Task: estimate the DFT (r2SCAN) result for Zr2Si [I4/mcm].
Answer: phonon contribution to the basal-plane electrical resistivity at 300 K 31.66 micro-ohm cm, c-axis electron-phonon resistivity at 300 K 11.99 micro-ohm cm, λ 0.230 and conduction-electron mean free path at 300 K 9.861 nm
As measured, it has a resistivity of 49.4 μΩ cm (tetragonal).

Q: What does DFT-PBEsol give for kotulskite (PdTe) [P63/mmc]?
A: The phonon contribution to the basal-plane electrical resistivity at 300 K is 25.45 micro-ohm cm, the c-axis electron-phonon resistivity at 300 K is 16.94 micro-ohm cm and the λ is 0.642.
As measured, it has a resistivity of 61.7 μΩ cm (NiAs-type hexagonal, single crystal, 300 K, four-probe resistivity) and an electron–phonon coupling constant of 0.7 (polycrystal, by McMillan's formula, McMillan formula from Tc and a Debye temperature of 200 K).

Q: What does DFT (r2SCAN) give for AlB2-type niobium diboride [P6/mmm, no. 191]?
A: The phonon contribution to the basal-plane electrical resistivity at 300 K is 9.837 micro-ohm cm, the c-axis electron-phonon resistivity at 300 K is 9.787 micro-ohm cm, the λ is 0.802 and the conduction-electron mean free path at 300 K is 6.699 nm.
In the lab, it shows a resistivity of 12 μΩ cm (C32, hexagonal), a resistivity of 32 μΩ cm (300 K) and an electron–phonon coupling constant of 0.36 (polycrystal, by McMillan's formula, McMillan formula from calorimetric Tc and Debye temperature).

Q: What does DFT-PBEsol give for beta1-trinickel silicide (+1.6% uniaxial strain parallel to [111]) (remark: doubtful)?
A: The phonon contribution to the basal-plane electrical resistivity at 300 K is 37.71 micro-ohm cm, the c-axis electron-phonon resistivity at 300 K is 39.35 micro-ohm cm, the λ is 0.112 and the conduction-electron mean free path at 300 K is 10.54 nm.
When unstrained Ni3Si (Pm-3m) is measured, the resistivity is 90 μΩ cm (295 K, upper end of the range 80–90 quoted in a review's table).

Task: estimate the DFT-PBEsol result for δ-AuSn [P63/mmc] (at 2 GPa).
Answer: phonon contribution to the basal-plane electrical resistivity at 300 K 9.642 micro-ohm cm, c-axis electron-phonon resistivity at 300 K 13.33 micro-ohm cm, λ 0.477 and conduction-electron mean free path at 300 K 10.71 nm
When AuSn (P63/mmc) at ambient pressure is measured, the resistivity is 8 μΩ cm (298 K).

Task: estimate the DFT (r2SCAN) result for aluminum niobium carbide (AlNbC<sub>2</sub>) [R-3m, no. 166].
Answer: phonon contribution to the basal-plane electrical resistivity at 300 K 35.44 micro-ohm cm, c-axis electron-phonon resistivity at 300 K 56.20 micro-ohm cm, λ 0.781 and conduction-electron mean free path at 300 K 5.410 nm

Q: What does DFT-PBEsol give for titanium zirconium vanadium carbide (TiZrVC<sub>2</sub>) [R3m, no. 160] (at the lattice parameters of TiTaVC<sub>2</sub>)?
A: The phonon contribution to the basal-plane electrical resistivity at 300 K is 20.36 micro-ohm cm, the c-axis electron-phonon resistivity at 300 K is 41.30 micro-ohm cm, the λ is 0.383 and the conduction-electron mean free path at 300 K is 5.336 nm.

Task: estimate the DFT-PBEsol result for tantalum zirconium carbide (TaZrC<sub>2</sub>) [I4<sub>1</sub>/amd, no. 141].
Answer: phonon contribution to the basal-plane electrical resistivity at 300 K 17.09 micro-ohm cm, c-axis electron-phonon resistivity at 300 K 19.96 micro-ohm cm, λ 0.544 and conduction-electron mean free path at 300 K 6.229 nm

Task: estimate the DFT-PBEsol result for AlB2-type magnesium diboride [P6/mmm, no. 191] (+1.6% uniaxial strain parallel to [0001]) (remark: doubtful).
Answer: phonon contribution to the basal-plane electrical resistivity at 300 K 6.330 micro-ohm cm, c-axis electron-phonon resistivity at 300 K 6.300 micro-ohm cm and λ 0.612
In the lab, unstrained MgB2 (AlB2 type, P6/mmm) shows a resistivity of 8 μΩ cm (273 K). In the lab, unstrained MgB2 (P6/mmm) shows a resistivity of 9.6 μΩ cm (polycrystal, 300 K) and an electron–phonon coupling constant of 0.9 (by McMillan's formula, from measured Tc and average phonon energy, mu* = 0.1 assumed).

Task: estimate the DFT-PBEsol result for CuNiAl<sub>3</sub> intermetallic [P3m1, no. 156] (at the lattice parameters of PtNiAl<sub>3</sub>).
Answer: phonon contribution to the basal-plane electrical resistivity at 300 K 5.125 micro-ohm cm, c-axis electron-phonon resistivity at 300 K 7.250 micro-ohm cm, λ 0.162 and conduction-electron mean free path at 300 K 27.05 nm

Q: What does DFT (r2SCAN) give for tetragonal zirconium dihydride (8 GPa)?
A: The phonon contribution to the basal-plane electrical resistivity at 300 K is 11.67 micro-ohm cm, the c-axis electron-phonon resistivity at 300 K is 11.48 micro-ohm cm, the λ is 0.191 and the conduction-electron mean free path at 300 K is 17.90 nm.

Task: estimate the DFT (r2SCAN) result for divanadium carbide (V<sub>2</sub>C) [P-3m1, no. 164].
Answer: phonon contribution to the basal-plane electrical resistivity at 300 K 24.34 micro-ohm cm, c-axis electron-phonon resistivity at 300 K 20.27 micro-ohm cm, λ 0.169 and conduction-electron mean free path at 300 K 11.14 nm